compound	space group	system	theory	remark	result	experiment
Ba5Ca4Mg2	Pbam	-	r²SCAN	-	calculated bandgap energy 0.00 eV	-
Hf3ZrN (001) surface	Pm	-	r²SCAN	-	surface energy σ 2.17 J m-2	-
Ag2InAlTe4	I-4	holes	HSE06+SOC	-	Seebeck coefficient at 300 K and a carrier concentration of 1e+18 cm⁻³ 447 uV/K; Seebeck coefficient at 300 K and a carrier concentration of 1e+19 cm⁻³ 261 uV/K; Seebeck coefficient at 300 K and a carrier concentration of 1e+20 cm⁻³ 112 uV/K; Seebeck coefficient at 300 K and a carrier concentration of 1e+21 cm⁻³ 34 uV/K	-
K2Ca2USe6	C2/m	-	r2SCAN+rVV10	-	VBM-referenced center of mass of the occupied Se 4p partial DOS -1.30 eV	-
CeGd3N4	P2/c	-	HSE	-	calculated bandgap energy 0.00 eV	-
F-43m ZnTe(100) on Fm-3m SrS(100)	-	-	r2SCAN+rVV10 with HSE06 band edges	-	VBM of ZnTe relative to SrS 1.56 eV; CBM of ZnTe relative to SrS 0.180 eV	-
Mo0.5W0.5Te2 on MoSe2	-	-	r2SCAN+rVV10	-	interface binding energy 17.39 meV/Å²; d_interlayer 3.695 angstrom; interfacial dipole step ΔV -0.096 eV	-
NpMn2	Fd-3m	-	GGA-PBEsol	doubtful: the run may have ended in a false, metastable or unconverged electronic or spin state	heat of formation 0.19 eV atom⁻¹	-
AgZn2AlSe2S2	Fmm2	-	r2SCAN+D3(BJ)	-	effective mass of electrons 0.19 m₀	-
NiCu5Ge2	Pbam	-	r²SCAN	-	ε_2^inter(3 eV) 9.0; ε_2^inter(5 eV) 8.5	-
Pb(111)/single-layer BiOI	-	-	r2SCAN+rVV10 with HSE06 band edges	this method failed a lab check: a barrier's change between two contacts, against spectra	n-type Schottky barrier height -0.470 eV; p-type Schottky barrier height 2.53 eV	-
Ta(110)/single-layer MoSSe (S side down)	-	-	r2SCAN+rVV10	-	work of adhesion W_adh for rigid separation 2.274 J m-2; out-of-plane spacing between the 2D layer and the electrode 2.178 angstrom; WF of the contact 4.984 eV; shift of the vacuum level caused by the 2D overlayer -0.677 eV	-
SrP2O6	P21/c	p-type carriers	HSE06+SOC	The holes are so heavy that they may hop rather than move in bands, which the calculation assumes	Seebeck coefficient at 300 K and a carrier concentration of 1e+18 cm⁻³ 739 uV/K; Seebeck coefficient at 300 K and a carrier concentration of 1e+19 cm⁻³ 541 uV/K; Seebeck coefficient at 300 K and a carrier concentration of 1e+20 cm⁻³ 343 uV/K; Seebeck coefficient at 300 K and a carrier concentration of 1e+21 cm⁻³ 152 uV/K	-
RbFeO2	P-62c	-	r²SCAN	-	maximum local moment m_max 3.51 Bohr magnetons; saturation magnetisation μ_0M_s 0.00 T; energy advantage of parallel spin alignment over the best alternative arrangement -416.3 meV per magnetic atom	RbFeO2 (Pbca): ordered moment = 3.925 μB (for Fe, neutron powder diffraction)
BiTeBr on WSe2	-	-	r2SCAN+rVV10	unreliable, as it has next to no gap	interface binding energy 12.75 meV/Å²; d_interlayer 3.488 angstrom	-
Mg3MoPd12	P4/mmm	-	r²SCAN	metallic, and in good metals electrons carry most of the heat	K/G 2.70; P-wave velocity V_P 4.86 km s⁻¹; sound velocity v_T (shear mode) 2.42 km s⁻¹; average sound speed v_avg 2.72 km s⁻¹; T_D 327 K; lower limit of lattice thermal conductivity 0.88 W/(m K)	-
Sr3Ti2VO9	C2/m	-	r2SCAN+U	-	K/G 1.56; P-wave velocity V_P 8.07 km s⁻¹; sound velocity v_T (shear mode) 4.75 km s⁻¹; average sound speed v_avg 5.26 km s⁻¹; T_D 688 K; lower limit of lattice thermal conductivity 1.9 W/(m K)	-
MgTiPtGa	F-43m	-	r²SCAN	-	Mg–Ga nearest-neighbor distance 2.74 angstrom; Ti–Pt nearest-neighbor distance 2.74 angstrom	-
CuAu-ordered CuInS2	P-4m2	-1% biaxial strain in the (001) plane	GGA-PBEsol	-	lowest zone-center optical phonon frequency (negative if imaginary) 65.14 cm-1	-
Mg2GaPN4	Pmn21	-	DD-r2SCANH with spin-orbit coupling	-	calculated bandgap energy 4.94 eV	-
Ba4HfGe3O12	P4/mmm	-	GGA-PBEsol	-	effective mass of electrons 0.30 m₀	-
NaTl2NbSe4	I-4	-	r2SCAN+rVV10	-	Nb–Se nearest-neighbor distance 2.40 angstrom; Na–Se nearest-neighbor distance 2.85 angstrom; Tl–Se nearest-neighbor distance 3.14 angstrom	-
Cs2Sc2NpTe6	C2/m	-	r2SCAN+rVV10	-	principal component of the electric field gradient at the cesium site -9.68 ×10²¹ V/m²; Cs quadrupolar asymmetry parameter η_Q 0.08; magnitude of the Cs quadrupole coupling constant 0.803 MHz; maximum cesium nuclear quadrupole resonance (NQR) frequency 0.172 MHz; principal component of the electric field gradient at the scandium site -0.34 ×10²¹ V/m²; Sc quadrupolar asymmetry parameter η_Q 0.03	-
Li2AlC	R3m	-	r²SCAN	-	atomic volume 15.9 Å³ per atom	-